First-principles data

crystal & symmetry & case & method & mean atomic volume [A^3/atom] & experimental value \\
\hline
InBN2 & P-4m2, No. 115 & (001) plane strained biaxially by +1% & PET-OMAD-S (machine-learned potential) & 10.1 & - \\
B2 InY & Pm-3m, No. 221 & - & r2SCAN+rVV10 & 26.1 & volume = 27.65 Å³/atom (diffraction) \\
GaGdLi2Se4 & I-42m, No. 121 & - & r2SCAN+rVV10 & 21.6 & - \\
CdHo & Pm-3m, No. 221 & - & r2SCAN & 25.4 & - \\
ZnO & - & - & PBEsol & 11.8 & volume = 11.90 Å³/atom (293 K, diffraction) \\
Ir2YLaH4 & Amm2, No. 38 & - & r2SCAN & 13.1 & - \\
Ti2CSn MAX phase & - & -2% uniaxial strain parallel to [0001] & r2SCAN & 14.7 & - \\
Si3N2H6Br6 & P1, No. 1 & - & r2SCAN+D4 & 21.6 & - \\
half-Heusler NiScSb & - & pressurized to 10 GPa & PET-OMat-S (machine-learned potential) & 17.5 & - \\
AlAgO2 & P63/mmc, No. 194 & - & PET-OMat-S+D3(BJ) (machine-learned potential) & 11.1 & volume = 11.09 Å³/atom (diffraction) \\
Ir2ThSi2 & P4/nmm, No. 129 & - & r2SCAN & 17.3 & - \\
GeSb2Te4 & I-4m2 & at 4 GPa & LDA & 28.2 & - \\
PtIrB & P-3m1, No. 164 & - & r2SCAN & 12.2 & - \\
L10 CoNi & P4/mmm & - & r2SCAN & 10.6 & - \\
trigonal Se & P3121, No. 152 & - & PET-OMat-S (machine-learned potential) & 29.8 & volume = 27.10 Å³/atom (diffraction) \\
PbY3N & Pm-3m, No. 221 & - & r2SCAN & 22.3 & - \\